* ZnO (space group F-43m, no. 216), external pressure of 1.5 GPa: GGA-PBEsol mean coefficient of linear thermal expansion at T = 300 K 2.547 ppm/°C, overall Grueneisen parameter (T = 300 K) 0.414, constant-pressure heat capacity (Cp) at 300 K 39.94 J/(mol K), entropy at 298.15 K 45.12 J/(mol K) [lab value: ZnO (P63mc) at ambient pressure: linear thermal expansion coefficient = 3 10⁻⁶/K (ceramic, 298 K, 0.5% porosity), Grüneisen parameter = 0.64 (298 K); ZnO (hexagonal, P63mc) at ambient pressure: heat capacity = 40.2 J/(mol K) (single crystal); ZnO (zincite, P63mc) at ambient pressure: standard entropy = 43.64 J/(mol K) (298 K)]
* rock-salt ScN (space group Fm-3m, no. 225): GGA-PBEsol mean coefficient of linear thermal expansion at T = 300 K 7.636 ppm/°C, overall Grueneisen parameter (T = 300 K) 1.752, constant-pressure heat capacity (Cp) at 300 K 38.16 J/(mol K), entropy at 298.15 K 29.90 J/(mol K) [lab value: linear thermal expansion coefficient = 8.4 10⁻⁶/K (face-centred cubic, 293 to 1343 K), heat capacity = 37 J/(mol K), standard entropy = 30 J/(mol K)]
* rock-salt NaI: LDA mean coefficient of linear thermal expansion at T = 300 K 35.43 ppm/°C, overall Grueneisen parameter (T = 300 K) 1.709, constant-pressure heat capacity (Cp) at 300 K 51.44 J/(mol K), entropy at 298.15 K 93.72 J/(mol K) [lab value: linear thermal expansion coefficient = 45 10⁻⁶/K (300 K), Grüneisen parameter = 1.9 (298.15 K, thermodynamic), heat capacity = 52.1 J/(mol K) (298 K), standard entropy = 98.53 J/(mol K) (298 K)]
* In$_3$BN$_4$ (space group P-43m, no. 215): GGA-PBEsol mean coefficient of linear thermal expansion at T = 300 K 4.486 ppm/°C, overall Grueneisen parameter (T = 300 K) 0.962, constant-pressure heat capacity (Cp) at 300 K 144.88 J/(mol K), entropy at 298.15 K 147.84 J/(mol K)
* NaCl-type MgSe: PET-OMAD-S (machine-learned potential) mean coefficient of linear thermal expansion at T = 300 K 19.73 ppm/°C, overall Grueneisen parameter (T = 300 K) 1.929, constant-pressure heat capacity (Cp) at 300 K 48.76 J/(mol K), entropy at 298.15 K 67.26 J/(mol K) [lab value: heat capacity = 47.98 J/(mol K) (rock salt, 298 K), standard entropy = 62.76 J/(mol K) (rock salt, 298 K)]
* rock-salt RbI (space group Fm-3m, no. 225): GGA-PBEsol mean coefficient of linear thermal expansion at T = 300 K 41.73 ppm/°C, overall Grueneisen parameter (T = 300 K) 1.632, constant-pressure heat capacity (Cp) at 300 K 52.58 J/(mol K), entropy at 298.15 K 118.20 J/(mol K) [lab value: linear thermal expansion coefficient = 42 10⁻⁶/K (NaCl type), Grüneisen parameter = 1.5 (expansion), heat capacity = 52.5 J/(mol K) (B1, 298.15 K), standard entropy = 118.4 J/(mol K) (298 K)]
* BeZnSe$_2$ (space group P-4m2, no. 115): LDA mean coefficient of linear thermal expansion at T = 300 K 6.977 ppm/°C, overall Grueneisen parameter (T = 300 K) 0.854, constant-pressure heat capacity (Cp) at 300 K 87.56 J/(mol K), entropy at 298.15 K 113.16 J/(mol K)
* C1b MgAgAs: GGA-PBEsol mean coefficient of linear thermal expansion at T = 300 K 18.35 ppm/°C, overall Grueneisen parameter (T = 300 K) 2.076, constant-pressure heat capacity (Cp) at 300 K 74.01 J/(mol K), entropy at 298.15 K 117.48 J/(mol K)
* rock-salt PbSe (space group Fm-3m, no. 225): LDA mean coefficient of linear thermal expansion at T = 300 K 17.53 ppm/°C, constant-pressure heat capacity (Cp) at 300 K 50.70 J/(mol K), entropy at 298.15 K 99.56 J/(mol K) [lab value: linear thermal expansion coefficient = 19.4 10⁻⁶/K (298 K), heat capacity = 50.2 J/(mol K) (298.15 K, evaluated compilation), standard entropy = 102.5 J/(mol K) (298.15 K, evaluated compilation)]
* body-centered cubic Ba: GGA-PBEsol mean coefficient of linear thermal expansion at T = 300 K 19.52 ppm/°C, overall Grueneisen parameter (T = 300 K) 0.737, constant-pressure heat capacity (Cp) at 300 K 26.05 J/(mol K), entropy at 298.15 K 62.63 J/(mol K) [lab value: linear thermal expansion coefficient = 19.5 10⁻⁶/K (298 K), Grüneisen parameter = 0.9 (298 K, approximate), heat capacity = 28.2 J/(mol K) (298 K), standard entropy = 62.8 J/(mol K) (bcc, 298 K)]
* AlB2-type ZrB$_2$ (space group P6/mmm, no. 191): PET-OMAD-S (machine-learned potential) mean coefficient of linear thermal expansion at T = 300 K 6.019 ppm/°C, overall Grueneisen parameter (T = 300 K) 1.452, constant-pressure heat capacity (Cp) at 300 K 50.25 J/(mol K), entropy at 298.15 K 38.25 J/(mol K) [lab value: linear thermal expansion coefficient = 5.9 10⁻⁶/K (AlB2 type (C32), ceramic), heat capacity = 48.24 J/(mol K) (298.15 K, adiabatic calorimetry), standard entropy = 35.9 J/(mol K) (298 K)]
* body-centered cubic Mo: PET-OMAD-S (machine-learned potential) mean coefficient of linear thermal expansion at T = 300 K 5.473 ppm/°C, overall Grueneisen parameter (T = 300 K) 1.686, constant-pressure heat capacity (Cp) at 300 K 23.44 J/(mol K), entropy at 298.15 K 29.01 J/(mol K) [lab value: linear thermal expansion coefficient = 4.8 10⁻⁶/K (293 to 373 K), Grüneisen parameter = 1.57 (bcc, 298 K, from expansion, compressibility and heat capacity), heat capacity = 24.1 J/(mol K) (bcc, 293 K), standard entropy = 28.7 J/(mol K) (298 K)]
* xenotime-type LuPO$_4$: GGA-PBEsol mean coefficient of linear thermal expansion at T = 300 K 4.527 ppm/°C, linear thermal expansion coefficient perpendicular to the c axis at 300 K 4.159 ppm/°C, linear thermal expansion coefficient parallel to the c axis at 300 K 5.263 ppm/°C, overall Grueneisen parameter (T = 300 K) 0.858, constant-pressure heat capacity (Cp) at 300 K 100.98 J/(mol K), entropy at 298.15 K 99.42 J/(mol K) [lab value: linear thermal expansion coefficient = 6.2 10⁻⁶/K (zircon, 293 to 1273 K, dilatometer), linear thermal expansion coefficient = 6 10⁻⁶/K (in the basal plane, 298 to 1273 K, high-temperature powder XRD), linear thermal expansion coefficient = 7.2 10⁻⁶/K (along c, 298 to 1273 K, high-temperature powder XRD), heat capacity = 99.72 J/(mol K) (298.15 K, fit to adiabatic and drop calorimetry), standard entropy = 99.72 J/(mol K) (298.15 K, adiabatic calorimetry)]
* Zn$_4$Te$_3$Se (space group P-43m, no. 215): GGA-PBEsol mean coefficient of linear thermal expansion at T = 300 K 8.177 ppm/°C, overall Grueneisen parameter (T = 300 K) 0.874, constant-pressure heat capacity (Cp) at 300 K 192.88 J/(mol K), entropy at 298.15 K 319.04 J/(mol K), birefringence Δn (n$_e$ − n$_o$) 0.000
* rock-salt CaS (space group Fm-3m): GGA-PBEsol mean coefficient of linear thermal expansion at T = 300 K 13.40 ppm/°C, overall Grueneisen parameter (T = 300 K) 1.456, constant-pressure heat capacity (Cp) at 300 K 46.80 J/(mol K), entropy at 298.15 K 55.88 J/(mol K) [lab value: linear thermal expansion coefficient = 17 10⁻⁶/K (rock salt, 298 K), heat capacity = 47.4 J/(mol K) (single crystal, 298 K), standard entropy = 13.5 cal/(mol K) (crystalline solid, 298.15 K, low-temperature calorimetry)]
* rock-salt NaBr (space group Fm-3m): PET-OMAD-S (machine-learned potential) mean coefficient of linear thermal expansion at T = 300 K 40.68 ppm/°C, overall Grueneisen parameter (T = 300 K) 1.658, constant-pressure heat capacity (Cp) at 300 K 51.56 J/(mol K), entropy at 298.15 K 86.88 J/(mol K) [lab value: linear thermal expansion coefficient = 41.8 10⁻⁶/K (cubic, single crystal), Grüneisen parameter = 1.56, heat capacity = 52.3 J/(mol K) (B1, 298 K), standard entropy = 83.7 J/(mol K) (B1, 298 K)]
* CsCl-type TiFe: GGA-PBEsol mean coefficient of linear thermal expansion at T = 300 K 7.369 ppm/°C, overall Grueneisen parameter (T = 300 K) 1.539, constant-pressure heat capacity (Cp) at 300 K 45.50 J/(mol K), entropy at 298.15 K 48.34 J/(mol K) [lab value: heat capacity = 46.75 J/(mol K) (298 K), standard entropy = 52.7 J/(mol K)]
* perovskite KMgF3 (space group Pm-3m): GGA-PBEsol mean coefficient of linear thermal expansion at T = 300 K 18.37 ppm/°C, overall Grueneisen parameter (T = 300 K) 1.452, constant-pressure heat capacity (Cp) at 300 K 110.35 J/(mol K), entropy at 298.15 K 122.35 J/(mol K) [lab value: Grüneisen parameter = 1.6]
* CsCl-type CsI (space group Pm-3m): LDA mean coefficient of linear thermal expansion at T = 300 K 38.07 ppm/°C, overall Grueneisen parameter (T = 300 K) 2.021, constant-pressure heat capacity (Cp) at 300 K 53.00 J/(mol K), entropy at 298.15 K 117.22 J/(mol K) [lab value: linear thermal expansion coefficient = 50 10⁻⁶/K (cubic, single crystal), Grüneisen parameter = 1.94, heat capacity = 52.18 J/(mol K) (293 K), standard entropy = 123.05 J/(mol K) (298.15 K)]
* B3 AlSb: PET-OMAD-S (machine-learned potential) mean coefficient of linear thermal expansion at T = 300 K 2.599 ppm/°C, overall Grueneisen parameter (T = 300 K) 0.300, constant-pressure heat capacity (Cp) at 300 K 45.50 J/(mol K), entropy at 298.15 K 65.10 J/(mol K) [lab value: linear thermal expansion coefficient = 4.88 10⁻⁶/K (300 K), Grüneisen parameter = 0.6 (high-temperature value, thermal expansion), heat capacity = 48.4 J/(mol K) (zincblende), standard entropy = 64.9 J/(mol K) (cubic, 298 K)]
* MgAgBi (space group F-43m, no. 216): GGA-PBEsol mean coefficient of linear thermal expansion at T = 300 K 16.77 ppm/°C, overall Grueneisen parameter (T = 300 K) 1.808, constant-pressure heat capacity (Cp) at 300 K 75.09 J/(mol K), entropy at 298.15 K 130.32 J/(mol K)
* KNa$_3$F$_4$ (space group Pm-3m, no. 221): GGA-PBEsol mean coefficient of linear thermal expansion at T = 300 K 39.67 ppm/°C, overall Grueneisen parameter (T = 300 K) 1.909, constant-pressure heat capacity (Cp) at 300 K 197.84 J/(mol K), entropy at 298.15 K 247.44 J/(mol K)
* B1 ZrC: GGA-PBEsol mean coefficient of linear thermal expansion at T = 300 K 5.399 ppm/°C, overall Grueneisen parameter (T = 300 K) 1.562, constant-pressure heat capacity (Cp) at 300 K 37.94 J/(mol K), entropy at 298.15 K 33.06 J/(mol K) [lab value: linear thermal expansion coefficient = 6.73 10⁻⁶/K (293 to 1373 K), heat capacity = 38 J/(mol K), standard entropy = 33.32 J/(mol K) (298 K)]
* TaTi$_3$C$_4$ (space group Pm-3m, no. 221): GGA-PBEsol mean coefficient of linear thermal expansion at T = 300 K 5.474 ppm/°C, overall Grueneisen parameter (T = 300 K) 1.657, constant-pressure heat capacity (Cp) at 300 K 141.84 J/(mol K), entropy at 298.15 K 114.24 J/(mol K)
* beta′-ZnAu: GGA-PBEsol mean coefficient of linear thermal expansion at T = 300 K 21.54 ppm/°C, overall Grueneisen parameter (T = 300 K) 3.479, constant-pressure heat capacity (Cp) at 300 K 52.28 J/(mol K), entropy at 298.15 K 94.64 J/(mol K) [lab value: linear thermal expansion coefficient = 16.4 10⁻⁶/K (293 K), heat capacity = 52.6 J/(mol K) (298 K)]
* BeZnTe$_2$ (space group P-4m2, no. 115): PET-OMAD-S (machine-learned potential) mean coefficient of linear thermal expansion at T = 300 K 8.983 ppm/°C, overall Grueneisen parameter (T = 300 K) 0.967, constant-pressure heat capacity (Cp) at 300 K 90.48 J/(mol K), entropy at 298.15 K 133.00 J/(mol K)
* B1 PbTe: PET-OMAD-S (machine-learned potential) mean coefficient of linear thermal expansion at T = 300 K 25.32 ppm/°C, overall Grueneisen parameter (T = 300 K) 2.518, constant-pressure heat capacity (Cp) at 300 K 52.22 J/(mol K), entropy at 298.15 K 111.02 J/(mol K) [lab value: linear thermal expansion coefficient = 19.8 10⁻⁶/K (298 K), Grüneisen parameter = 2.03 (rocksalt, X-ray diffraction), heat capacity = 50.5 J/(mol K) (298 K), standard entropy = 110 J/(mol K) (altaite, 298.15 K)]
* Sc3AlN4 (space group Imm2): GGA-PBEsol mean coefficient of linear thermal expansion at T = 300 K 6.780 ppm/°C, overall Grueneisen parameter (T = 300 K) 1.455, constant-pressure heat capacity (Cp) at 300 K 146.72 J/(mol K), entropy at 298.15 K 120.32 J/(mol K)
* Zr$_3$TiO$_8$ (space group C222, no. 21): GGA-PBEsol mean coefficient of linear thermal expansion at T = 300 K 1.254 ppm/°C, overall Grueneisen parameter (T = 300 K) 0.292, constant-pressure heat capacity (Cp) at 300 K 228.8 J/(mol K), entropy at 298.15 K 226.3 J/(mol K)
* Zn4SO3 (space group P-43m): PET-OMAD-S (machine-learned potential) mean coefficient of linear thermal expansion at T = 300 K 4.689 ppm/°C, overall Grueneisen parameter (T = 300 K) 0.648, constant-pressure heat capacity (Cp) at 300 K 168.48 J/(mol K), entropy at 298.15 K 198.32 J/(mol K)
* ZnTe (space group F-43m, no. 216): GGA-PBE mean coefficient of linear thermal expansion at T = 300 K 10.04 ppm/°C, overall Grueneisen parameter (T = 300 K) 0.966, constant-pressure heat capacity (Cp) at 300 K 48.70 J/(mol K), entropy at 298.15 K 84.06 J/(mol K) [lab value: linear thermal expansion coefficient = 8.2 10⁻⁶/K (300 K), Grüneisen parameter = 0.07 (zincblende, low-temperature limit, from thermal expansion), heat capacity = 51 J/(mol K) (cubic, 300 K), standard entropy = 79 J/(mol K) (zincblende, 298 K)]
* B2 RhAl, external pressure of 1.5 GPa: PET-OMAD-S (machine-learned potential) mean coefficient of linear thermal expansion at T = 300 K 9.258 ppm/°C, overall Grueneisen parameter (T = 300 K) 1.924, constant-pressure heat capacity (Cp) at 300 K 45.22 J/(mol K), entropy at 298.15 K 50.34 J/(mol K)